DFT results

- AuAsTe4 (C2/m, no. 12), at 1.5 GPa: HSE06 volume 25.9 Å³/atom
- Ca2Cu3Zn (R-3m): PBEsol volume 17.3 Å³/atom
- rutile SnO2 (P42/mnm): PET-MAD-S 1.6 (machine-learned potential) volume 12.1 Å³/atom; vs observed: volume = 11.91 Å³/atom (diffraction)
- Mg3N2 (P63/mmc, no. 194): r2SCAN volume 12.5 Å³/atom